Calculated properties

Q: What does r²SCAN and r²SCAN+rVV10 give for In₂TeSe [No. 187]?
A: The static dielectric constant is 11.

Q: What does HSE06 give for Li₂MgRh₂O₆ [No. 12]?
A: The computed band gap is 0.8 eV.

Q: What does r²SCAN with spin–orbit coupling give for BaSb₂ [No. 11] (remark: The undoped crystal's own electrons and holes change the coefficient by 10 μV/K or more up to 10²⁰ per cm³ at 300 K, up to 10²⁰ at 600 K and up to 10²⁰ at 900 K, and the second set's often at heavier doping and lower temperature too. Those values, of which some even have their sign reversed, hang on the overlap, and on giving electrons and holes the same relaxation time. r2SCAN can close a real gap. HSE06 gives these bands no gap)?
A: The undoped conductivity over relaxation time (third, 300 K) is 5.3 ×10¹⁸ per Ω m s, the undoped conductivity over relaxation time (third, 600 K) is 5.5 ×10¹⁸ per Ω m s and the undoped conductivity over relaxation time (third, 900 K) is 7.1 ×10¹⁸ per Ω m s.

Q: What does r²SCAN+rVV10 give for Co(0001)/SnO monolayer?
A: The unrelaxed work of separation is 1.551 J/m², the spacing is 2.326 Å, the work function of the contact is 5.008 eV and the change of vacuum level on adding the sheet is -1.235 eV.

Q: What does HSE06 with spin–orbit coupling give for Cd₂As₃I [No. 15]?
A: The undoped conductivity over relaxation time (best conducting, 900 K) is 0.0017 ×10¹⁸ per Ω m s, the undoped conductivity over relaxation time (second, 900 K) is 0.0012 ×10¹⁸ per Ω m s and the undoped conductivity over relaxation time (third, 900 K) is 0.00081 ×10¹⁸ per Ω m s.

Task: estimate the r²SCAN result for VMoIrPt [No. 47].
Answer: field gradient Vzz (V) 2.36 ×10²¹ V/m², field gradient's asymmetry (V) 0.41, quadrupole coupling size (V) 2.96 MHz, highest NQR line (V) 0.624 MHz and field gradient's asymmetry (Mo) 0.87

Q: What does r²SCANh give for holmium mononitride (HoN) [No. 225]?
A: The formation energy is -2.0 eV per atom.
Experimentally, it has a formation enthalpy of -356 kJ/mol (rock salt).

Task: estimate the r²SCAN result for Fe₃Co [No. 129] (remark: metallic, and in good metals electrons carry most of the heat).
Answer: longitudinal sound speed 6.12 km/s, transverse sound speed 3.28 km/s, mean sound speed 3.66 km/s, Debye temperature 483 K and minimum lattice thermal conductivity 1.4 W/(m K)

Task: estimate the r²SCAN result for PtAu₅ [No. 65].
Answer: unscreened plasma energy of free electrons 6.88 eV, least unscreened plasma energy over polarisations 6.53 eV, lowest plasmon 23.64 eV, plasmonic quality −ε1/ε2 at 633 nm 0.58, sunlight absorbed by an opaque piece 31 % and daylight through a 10 nm film 30 %

Q: What does r²SCAN+U give for MgTi₂O₄ [No. 74]?
A: The mean on site force constant (Mg) is 175 N/m, the mean on site force constant (Ti) is 275 N/m and the mean on site force constant (O) is 193 N/m.

Q: What does r²SCAN with HSE06 band edges give for the point defect Mg_Al in theta-aluminum oxide (lattice site 4i, frac. coords [0.34, 0, 0.18]) (remark: further charges may be stable)?
A: The zero phonon line (electron capture at charge 0) is 5.11 eV, the relaxation energy (electron capture at charge 0) is 1.31 eV, the mean phonon energy (electron capture at charge 0) is 77 meV, the lower bound on the Huang Rhys factor (electron capture at charge 0) is 17.1, the classical barrier to nonradiative capture (electron capture at charge 0) is 2.76 eV and the emission peak if radiative (electron capture at charge 0) is 3.80 eV.

Q: What does r²SCAN+rVV10 give for AgIn₃P₂Se₂ [No. 115]?
A: The mean linear thermal expansion at 300 K in the full quasi-harmonic approximation by r2SCAN is 2.4 10⁻⁶/K and the share of the positive part of the expansion at 300 K that modes with a negative Grüneisen parameter cancel, by r2SCAN is 70 %.

Task: estimate the r²SCAN result for TaCoRhGa [No. 216].
Answer: interband onset 0.87 eV, sunlight absorbed by an opaque piece 49 %, daylight through a 10 nm film 15 % and mean interband ε2 from 800 to 2500 nm 11

Task: estimate the r²SCAN result for orthorhombic triiron boride(120).
Answer: surface energy 2.9 J/m²

Q: What does WC give for Fe₅Pt₄Ni [No. 123]?
A: The net magnetic moment is 1.6 μB per atom.

Q: What does PBEsol with spin–orbit coupling give for La₂Au₆Si₃ [No. 189]?
A: The superconducting gap is 0.095 meV, the London penetration depth is 78 nm, the coherence length is 600 nm, the Sommerfeld coefficient with phonon enhancement is 17 mJ/(K² mol of formula units), the states of both spins at Fermi level is 0.43 per eV per atom and the plasma energy is 3.1 eV.

Q: What does r²SCAN give for Y₆RuO₁₂ [No. 148]?
A: The mean phonon frequency is 325 cm-1, the Debye temperature of the mean phonon frequency is 624 K, the widest phonon gap is 0 cm-1, the zero point energy is 60.4 meV/atom and the isochoric specific heat at 298 K is 0.458 J/(g K).

Q: What does r²SCAN give for Sr₃Mg₇Sn₄ [No. 12]?
A: The states at the Fermi level per eV per atom of its element (Sr 4d) is 0.38, the states at the Fermi level per eV per atom of its element (Sn 5s) is 0.026 and the states at the Fermi level per eV per atom of its element (Sn 5p) is 0.40.

Task: estimate the r²SCAN result for Sr3TaO6 [P21/c].
Answer: mean Bader basin volume (Sr) 16.8 Å³, mean Bader basin volume (Ta) 9.0 Å³ and mean Bader basin volume (O) 15.5 Å³

Task: estimate the r²SCAN+rVV10 result for Ba₇Sb₄O [No. 12].
Answer: bulk modulus 25 GPa

Q: What does LDA give for the point defect Si_As in NaH₄AsO₅ [No. 11] (1-in-4 replacement)?
A: The net spin moment of the cell is 1 μB and the largest spin moment on one atom is 0.648 μB.

Task: estimate the r²SCAN+U result for LaBi₃Fe₄O₁₂ [No. 6].
Answer: energy above hull 21 meV/atom, density 8.11 g/cm³ and formation energy with spin-orbit coupling -1.769 eV/atom

Task: estimate the r²SCAN result for ZrTi₃Pd₂ [No. 99].
Answer: colour CIELAB (L*) 84, colour CIELAB (a*) 0.00, colour CIELAB (b*) 3 and colour CIELAB (C*) 3

Q: What does r²SCAN+rVV10 give for C₂₅H₃₁O₂Rh [No. 1]?
A: The formation energy is -0.1 eV per atom.

Q: What does r²SCAN+U give for the (010) surface of CaMoO3 [P21/c] (ending in 2 O over O)?
A: The outer atoms move out from slab middle (O) is -0.20 Å.

Task: estimate the r²SCAN result for ScCrVSe₄ [No. 8].
Answer: largest atomic moment 2.88 μB, magnetisation 0.00 T and lead of parallel spins over the best other order -23 meV per magnetic atom

Q: What does HSE06 give for Na₃FeSn₃S₈ [No. 166]?
A: The computed band gap is 0.0 eV.

Q: What does r²SCAN shifted to the HSE06 gap give for Fr2TlScF6 [Fm-3m]?
A: The onset of direct absorption at 10 per μm is 6.56 eV, the direct absorption at 589 nm is 0.00 per μm and the efficiency of an ideal solar cell 0.5 μm thick by direct absorption is 0.0 %.

Q: What does r²SCAN+rVV10 give for IBrCl [No. 1]?
A: The volume is 36 Å³ per atom.

Task: estimate the r²SCAN result for Sr₂RhCu [No. 38].
Answer: mean Bader basin volume (Sr) 22.1 Å³, mean Bader basin volume (Rh) 35.4 Å³ and mean Bader basin volume (Cu) 27.6 Å³

Task: estimate the r²SCAN result for Ni [Fm-3m].
Answer: shear modulus 108 GPa and Young's modulus 279 GPa
Experimentally, Ni (Fm-3m) has a shear modulus of 80 GPa and a Young's modulus of 207 GPa (bulk).

Task: estimate the r²SCAN result for ScFe₂Si₂ [No. 139].
Answer: volume 14 Å³ per atom
Experiment gives ScFe2Si2 (Pbcm) a volume of 13.44 Å³/atom (diffraction).